InAlN2 in R3m / DFT (PBEsol) / K<sub>0</sub>: 162 GPa
Cs<sub>2</sub>BrClF<sub>8</sub> in Immm / r2SCAN meta-GGA / Fröhlich coupling constant for holes: 14.71 / average energy of the polar LO modes: 30 meV / high-frequency relative permittivity used in polaron modelling: 2.45 / static relative permittivity ε<sub>s</sub> entering the polaron model: 7.0
LaBC<sub>5</sub> in C2 / r2SCAN meta-GGA / mean atomic volume: 11.6 Å³/atom
rock-salt LaP, -0.75% uniaxial strain along [001] / PBE+D3 / mean atomic volume: 26.9 Å³/atom; vs lab value: unstrained LaP (Fm-3m): volume 27.18 Å³/atom (diffraction)
wurtzite AlN in P63mc, +1% biaxial strain in the (0001) plane / r2SCAN meta-GGA / direction-averaged hole mass m<sub>h</sub> (harmonic mean): 0.677 m₀ / strain-induced change in total energy: 2.967 meV per atom / average of the two in-plane principal stresses (tension taken as positive): 4.745 GPa
BaPdBi in P-6m2 / r2SCAN meta-GGA / calculated density: 7.89 g/cc / ΔE vs. competing phases: -22 meV per atom / cohesive energy: 3.66 eV/atom / density of states at the Fermi level: 0.68 per eV per atom
GeSi<sub>3</sub> in P-4m2, +3.6% biaxial strain in the (110) plane / DFT (PBE) (remark: doubtful: the gap is so narrow that the bands may be crossed or inverted) / theoretical E<sub>g</sub>: 0.02 eV
ScNbOs<sub>2</sub> in Fm-3m / r2SCAN meta-GGA / calculated density: 13.36 g/cc / cohesive energy: 7.19 eV/atom / density of states at the Fermi level: 0.123 per eV per atom
dolomite CaMgC<sub>2</sub>O<sub>6</sub> in R-3 / DFT (PBEsol) / mean atomic volume: 10.6 Å³/atom; vs lab value: volume 10.72 Å³/atom (diffraction)
Al2Sn in Fm-3m, on the lattice of Mg2Sn / r2SCAN meta-GGA (remark: doubtful) / electronic DOS in a window of about ±0.2 eV centered on the Fermi energy: 0.223 states/eV per atom
NaAg<sub>2</sub>PS<sub>4</sub> in I222 / r2SCAN+rVV10 / calculated density: 3.97 g/cc / ΔE vs. competing phases: 8 meV per atom / cohesive energy: 3.43 eV/atom
RbMn2AuAs2 in I4/mmm / r2SCAN+rVV10 / theoretical E<sub>g</sub>: 0.73 eV
alpha-GeTe / DFT (PBEsol) / elastic stiffness c13: 25.78 GPa / elastic stiffness c33: 56.41 GPa / elastic stiffness c44: 41.06 GPa / Hill-averaged Poisson ratio: 0.199 / polycrystalline P-wave velocity: 3.730 km/s / transverse wave speed c<sub>T</sub> in a polycrystalline solid: 2.288 km/s; vs lab value: Poisson's ratio 0.25 (rhombohedral, ceramic, 300 K, derived from ultrasonic sound velocities), longitudinal speed of sound 2.98 km/s (polycrystal, 300 K, resonant ultrasound), transverse speed of sound 1.959 km/s (rhombohedral, ceramic, 300 K, ultrasonic flaw detector)
zinc-blende CdTe in F-43m, -0.5% biaxial strain in the (110) plane / DFT (PBEsol) / K<sub>0</sub>: 43 GPa; vs lab value: unstrained CdTe (zincblende, F-43m): bulk modulus 42.5 GPa (ultrasonic)
CaNiSi<sub>2</sub> in Cmcm / r2SCAN+rVV10 / calculated density: 3.89 g/cc / ΔE vs. competing phases: -11 meV per atom / cohesive energy: 4.81 eV/atom / density of states at the Fermi level: 0.39 per eV per atom
Mn<sub>3</sub>CrO<sub>8</sub> in P2/m, element: Li / r2SCAN+U / average Li intercalation voltage: 3.86 V / Li intercalation capacity: 149 mAh/g
SiO<sub>2</sub> in I4<sub>1</sub>/amd / DFT (PBEsol) / mean atomic volume: 8.6 Å³/atom; vs lab value: SiO2 (P3221): volume 12.55 Å³/atom (diffraction)
TiVP in P-62m / r2SCAN meta-GGA / calculated density: 5.26 g/cc / cohesive energy: 5.36 eV/atom / density of states at the Fermi level: 0.313 per eV per atom
MgMnO<sub>2</sub> in R-3m / r2SCAN+U / ΔH<sub>f</sub>: -2.49 eV/atom
KCrF<sub>3</sub> in C2/m / r2SCAN meta-GGA / total magnetic moment per atom: 0.00 Bohr magnetons per atom
Ca<sub>2</sub>MoWO<sub>8</sub> in I-4 / DFT (PBEsol) / calculated density: 5.268 g/cc / average nearest-neighbor distance: 1.896 Å / cell length a: 5.223 Å / lattice constant c: 11.28 Å / mean nearest-neighbour (NN) distance of molybdenum for a coordination number of 4: 1.781 Å / mean nearest-neighbour (NN) distance of tungsten for a coordination number of 4: 1.801 Å
K<sub>2</sub>Se<sub>3</sub> in Immm / the Wannier-Mott model (on r2SCAN's masses and permittivity) / Wannier-Mott exciton radius: 11.7 Å / exciton binding energy E<sub>b</sub> (Wannier–Mott model): 0.089 eV
ZrCu<sub>3</sub>Si<sub>2</sub> in P4/nmm / r2SCAN meta-GGA / bulk resistivity at room temperature: 14.3 μΩ cm
IrPtGe<sub>2</sub> in Pmn2<sub>1</sub> / SCAN / electronic DOS in a window of about ±0.4 eV centered on the Fermi energy: 0.152 states/eV per atom
chalcopyrite CdSnP2 in I-42d / G0W0 with spin-orbit coupling / theoretical E<sub>g</sub>: 1.17 eV; vs lab value: band gap 1.16 eV (300 K, reflectance spectra)
CdZnS<sub>2</sub> in P-4m2 / DFT (PBEsol) / theoretical direct gap E<sub>g</sub>,dir: 1.367 eV
AuIn<sub>2</sub>Sn<sub>2</sub>(0 0 1) surface in C2/m, 6.4 Å film / revPBE / electronic DOS in a window of about ±0.2 eV centered on the Fermi energy: 0.442 states/eV per atom
LiCuGe in P6<sub>3</sub>/mmc / r2SCAN meta-GGA / ΔH<sub>f</sub>: -0.20 eV/atom
TaAsSeS(0001) surface in R-3m / r2SCAN meta-GGA / surface energy: 0.05 J m-2
Ti<sub>3</sub>Ta<sub>3</sub>P<sub>2</sub> in Fmm2 / DFT (PBE) / total magnetic moment per atom: 0.00 Bohr magnetons per atom
hexagonal WC in P-6m2, +2% biaxial strain in the (0001) plane / SevenNet-0 (machine-learned potential) / lowest q = 0 optical phonon frequency ν<sub>opt</sub> (minus sign if imaginary): 386.3 cm^-1
CsV<sub>2</sub>F<sub>7</sub> in P2/c / r2SCAN+U (remark: the magnetic order is undecided) / total magnetic moment per atom: 0.40 Bohr magnetons per atom